First-principles data

1. hexagonal Ga<sub>3</sub>AuPt<sub>2</sub>Mg<sub>3</sub> (P-62m): r²SCAN energy above the ground-state hull 52 meV/atom, E<sub>coh</sub> 3.79 eV atom⁻¹, density of states at the Fermi level 0.32 per eV per atom, γ<sub>band</sub> 6.84 mJ/(mol K²), density 9.49 g/cm^3, formation energy E<sub>f</sub> calculated with spin–orbit coupling (SOC) -0.620 eV atom⁻¹
2. monoclinic In<sub>2</sub>PdMg<sub>7</sub> (C2/c): r²SCAN energy above the ground-state hull 26 meV/atom, E<sub>coh</sub> 2.32 eV atom⁻¹, density of states at the Fermi level 0.35 per eV per atom, γ<sub>band</sub> 8.2 mJ/(mol K²), density 3.88 g/cm^3
3. SrLa5Se6 (C2/m): r2SCAN+rVV10 energy above the ground-state hull 22 meV/atom, E<sub>coh</sub> 5.55 eV atom⁻¹, density of states at the Fermi level 0.51 per eV per atom, γ<sub>band</sub> 14.5 mJ/(mol K²), density 6.13 g/cm^3
4. monoclinic Pt<sub>3</sub>NiTi (C2/m): r²SCAN energy above the ground-state hull 74 meV/atom, E<sub>coh</sub> 5.94 eV atom⁻¹, density of states at the Fermi level 0.75 per eV per atom, γ<sub>band</sub> 8.80 mJ/(mol K²), density 16.04 g/cm^3, formation energy E<sub>f</sub> calculated with spin–orbit coupling (SOC) -0.648 eV atom⁻¹
5. orthorhombic Zn<sub>6</sub>Mg<sub>6</sub>Ca (Immm): r²SCAN energy above the ground-state hull 10 meV/atom, E<sub>coh</sub> 1.78 eV atom⁻¹, density of states at the Fermi level 0.30 per eV per atom, γ<sub>band</sub> 9.2 mJ/(mol K²), density 3.97 g/cm^3
6. tetragonal Sn<sub>2</sub>AuPdSr (P4/nmm): r²SCAN energy above the ground-state hull 22 meV/atom, E<sub>coh</sub> 3.84 eV atom⁻¹, density of states at the Fermi level 0.45 per eV per atom, γ<sub>band</sub> 5.30 mJ/(mol K²), density 8.66 g/cm^3, formation energy E<sub>f</sub> calculated with spin–orbit coupling (SOC) -0.669 eV atom⁻¹
7. trigonal Tb<sub>2</sub>SiCl<sub>2</sub> (P-3m1): r2SCAN+rVV10 energy above the ground-state hull 0.0 meV/atom, density of states at the Fermi level 0.07 per eV per atom, γ<sub>band</sub> 0.85 mJ/(mol K²), density 5.30 g/cm^3
8. monoclinic Bi<sub>2</sub>Pd<sub>5</sub> (C2/m): r²SCAN energy above the ground-state hull 0.0 meV/atom, E<sub>coh</sub> 3.84 eV atom⁻¹, density of states at the Fermi level 0.40 per eV per atom, γ<sub>band</sub> 6.51 mJ/(mol K²), density 12.48 g/cm^3, formation energy E<sub>f</sub> calculated with spin–orbit coupling (SOC) -0.196 eV atom⁻¹
9. tetragonal BiSnAg<sub>2</sub> (P4/mmm): r²SCAN energy above the ground-state hull 195 meV/atom, E<sub>coh</sub> 2.63 eV atom⁻¹, density of states at the Fermi level 0.38 per eV per atom, γ<sub>band</sub> 3.56 mJ/(mol K²), density 9.68 g/cm^3, formation energy E<sub>f</sub> calculated with spin–orbit coupling (SOC) 0.207 eV atom⁻¹
10. orthorhombic OsYbO<sub>3</sub> (Cmcm): r²SCAN energy above the ground-state hull 171 meV/atom, E<sub>coh</sub> 5.81 eV atom⁻¹, density of states at the Fermi level 1.01 per eV per atom, γ<sub>band</sub> 11.85 mJ/(mol K²), density 12.13 g/cm^3, formation energy E<sub>f</sub> calculated with spin–orbit coupling (SOC) -2.093 eV atom⁻¹
11. YScIr (Pnma): r²SCAN energy above the ground-state hull 0.0 meV/atom, E<sub>coh</sub> 5.94 eV atom⁻¹, density of states at the Fermi level 0.77 per eV per atom, γ<sub>band</sub> 5.43 mJ/(mol K²), density 8.21 g/cm^3, formation energy E<sub>f</sub> calculated with spin–orbit coupling (SOC) -0.842 eV atom⁻¹
12. Mg2AgIn (Pmm2): r²SCAN energy above the ground-state hull 27 meV/atom, E<sub>coh</sub> 2.32 eV atom⁻¹, density of states at the Fermi level 0.27 per eV per atom, γ<sub>band</sub> 2.56 mJ/(mol K²), density 5.58 g/cm^3
13. orthorhombic Zn<sub>3</sub>Ag<sub>4</sub>La<sub>2</sub> (Fmmm): r²SCAN energy above the ground-state hull 19 meV/atom, E<sub>coh</sub> 2.93 eV atom⁻¹, density of states at the Fermi level 0.51 per eV per atom, γ<sub>band</sub> 10.71 mJ/(mol K²), density 8.15 g/cm^3
14. IrTe2 (C2/m): r²SCAN energy above the ground-state hull 0.0 meV/atom, E<sub>coh</sub> 4.23 eV atom⁻¹, density of states at the Fermi level 0.17 per eV per atom, γ<sub>band</sub> 1.23 mJ/(mol K²), density 10.21 g/cm^3, formation energy E<sub>f</sub> calculated with spin–orbit coupling (SOC) -0.321 eV atom⁻¹ [expt.: Sommerfeld coefficient 1.8 mJ/(mol K²) (at low temperatures, from the heat capacity, on a polycrystal); IrTe2 (P-3m1): density 10.3 g/cm³ (X-ray density)]
15. orthorhombic SnPt<sub>5</sub>Mg<sub>2</sub> (Pbam): r²SCAN energy above the ground-state hull 0.0 meV/atom, E<sub>coh</sub> 5.13 eV atom⁻¹, density of states at the Fermi level 0.13 per eV per atom, γ<sub>band</sub> 2.56 mJ/(mol K²), density 14.99 g/cm^3, formation energy E<sub>f</sub> calculated with spin–orbit coupling (SOC) -0.707 eV atom⁻¹
16. ZrNi2ZnAl4 (I4/mmm): r²SCAN energy above the ground-state hull 35 meV/atom, E<sub>coh</sub> 4.42 eV atom⁻¹, density of states at the Fermi level 0.40 per eV per atom, γ<sub>band</sub> 7.60 mJ/(mol K²), density 5.51 g/cm^3
17. orthorhombic In<sub>2</sub>Au<sub>10</sub>Ba (Fmmm): r²SCAN energy above the ground-state hull 60 meV/atom, E<sub>coh</sub> 3.41 eV atom⁻¹, density of states at the Fermi level 0.25 per eV per atom, γ<sub>band</sub> 7.7 mJ/(mol K²), density 14.49 g/cm^3, formation energy E<sub>f</sub> calculated with spin–orbit coupling (SOC) -0.244 eV atom⁻¹
18. cubic AuRuY<sub>2</sub> (Fm-3m): r²SCAN energy above the ground-state hull 74 meV/atom, E<sub>coh</sub> 5.09 eV atom⁻¹, density of states at the Fermi level 0.53 per eV per atom, γ<sub>band</sub> 5.00 mJ/(mol K²), density 9.32 g/cm^3, formation energy E<sub>f</sub> calculated with spin–orbit coupling (SOC) -0.608 eV atom⁻¹
19. monoclinic Ga<sub>3</sub>CoZr<sub>3</sub> (C2/m): r²SCAN energy above the ground-state hull 38 meV/atom, E<sub>coh</sub> 4.93 eV atom⁻¹, density of states at the Fermi level 0.52 per eV per atom, γ<sub>band</sub> 8.61 mJ/(mol K²), density 7.18 g/cm^3
20. tetragonal Al<sub>6</sub>AgBa (P4/mmm): r²SCAN energy above the ground-state hull 9 meV/atom, E<sub>coh</sub> 3.50 eV atom⁻¹, density of states at the Fermi level 0.29 per eV per atom, γ<sub>band</sub> 5.36 mJ/(mol K²), density 3.93 g/cm^3
21. tetragonal Pt<sub>5</sub>IrNi<sub>4</sub> (P4/mmm): r²SCAN energy above the ground-state hull 45 meV/atom, E<sub>coh</sub> 5.49 eV atom⁻¹, density of states at the Fermi level 1.10 per eV per atom, γ<sub>band</sub> 25.8 mJ/(mol K²), density 17.32 g/cm^3, formation energy E<sub>f</sub> calculated with spin–orbit coupling (SOC) -0.067 eV atom⁻¹
22. monoclinic SnPt<sub>6</sub>Y<sub>2</sub> (C2/m): r²SCAN energy above the ground-state hull 53 meV/atom, E<sub>coh</sub> 6.02 eV atom⁻¹, density of states at the Fermi level 0.40 per eV per atom, γ<sub>band</sub> 8.46 mJ/(mol K²), density 14.3 g/cm^3, formation energy E<sub>f</sub> calculated with spin–orbit coupling (SOC) -0.923 eV atom⁻¹
23. tetragonal PtPd<sub>2</sub>LaP (P4/nmm): r²SCAN energy above the ground-state hull 0.0 meV/atom, E<sub>coh</sub> 5.31 eV atom⁻¹, density of states at the Fermi level 0.39 per eV per atom, γ<sub>band</sub> 4.55 mJ/(mol K²), density 10.35 g/cm^3, formation energy E<sub>f</sub> calculated with spin–orbit coupling (SOC) -1.058 eV atom⁻¹
24. Zr3SbSe8 (R-3m): r2SCAN+rVV10 energy above the ground-state hull 51 meV/atom, E<sub>coh</sub> 4.73 eV atom⁻¹, density of states at the Fermi level 0.19 per eV per atom, γ<sub>band</sub> 5.3 mJ/(mol K²), density 5.33 g/cm^3, formation energy E<sub>f</sub> calculated with spin–orbit coupling (SOC) -1.196 eV atom⁻¹
25. rhombohedral Fe<sub>9</sub>Ti<sub>2</sub>Hf (R-3m): r²SCAN energy above the ground-state hull 35 meV/atom, E<sub>coh</sub> 4.95 eV atom⁻¹, density of states at the Fermi level 0.37 per eV per atom, γ<sub>band</sub> 10.6 mJ/(mol K²), density 8.03 g/cm^3, formation energy E<sub>f</sub> calculated with spin–orbit coupling (SOC) -0.140 eV atom⁻¹
26. monoclinic In<sub>3</sub>Zr<sub>4</sub>Hf<sub>2</sub>N<sub>3</sub> (C2/c): r²SCAN energy above the ground-state hull 0.0 meV/atom, E<sub>coh</sub> 5.95 eV atom⁻¹, density of states at the Fermi level 0.38 per eV per atom, γ<sub>band</sub> 10.9 mJ/(mol K²), density 8.90 g/cm^3, formation energy E<sub>f</sub> calculated with spin–orbit coupling (SOC) -1.199 eV atom⁻¹
27. tetragonal Cd<sub>4</sub>Ca<sub>5</sub>Sr (P4/mmm): r²SCAN energy above the ground-state hull 14 meV/atom, E<sub>coh</sub> 1.94 eV atom⁻¹, density of states at the Fermi level 0.74 per eV per atom, γ<sub>band</sub> 17.4 mJ/(mol K²), density 3.84 g/cm^3
28. Nb2MnSi2 (P4/mbm): r²SCAN energy above the ground-state hull 12 meV/atom, E<sub>coh</sub> 5.70 eV atom⁻¹, density of states at the Fermi level 0.38 per eV per atom, γ<sub>band</sub> 4.50 mJ/(mol K²), density 6.58 g/cm^3
29. triclinic Co<sub>3</sub>SrAs<sub>2</sub> (P-1): r²SCAN energy above the ground-state hull 95 meV/atom, E<sub>coh</sub> 4.03 eV atom⁻¹, density of states at the Fermi level 0.43 per eV per atom, γ<sub>band</sub> 6.12 mJ/(mol K²), density 6.67 g/cm^3
30. HfCoIrZn (F-43m): r²SCAN energy above the ground-state hull 85 meV/atom, E<sub>coh</sub> 5.45 eV atom⁻¹, density of states at the Fermi level 0.32 per eV per atom, γ<sub>band</sub> 3.00 mJ/(mol K²), density 13.99 g/cm^3, formation energy E<sub>f</sub> calculated with spin–orbit coupling (SOC) -0.533 eV atom⁻¹
31. tetragonal AlMg<sub>3</sub>Ca<sub>4</sub> (P4/mmm): r²SCAN energy above the ground-state hull 43 meV/atom, E<sub>coh</sub> 2.25 eV atom⁻¹, density of states at the Fermi level 0.65 per eV per atom, γ<sub>band</sub> 12.32 mJ/(mol K²), density 1.82 g/cm^3
32. trigonal NbGa<sub>2</sub>Ba<sub>3</sub>O<sub>9</sub> (P-3m1): r²SCAN energy above the ground-state hull 68 meV/atom, E<sub>coh</sub> 5.59 eV atom⁻¹, density of states at the Fermi level 0.21 per eV per atom, γ<sub>band</sub> 7.5 mJ/(mol K²), density 6.69 g/cm^3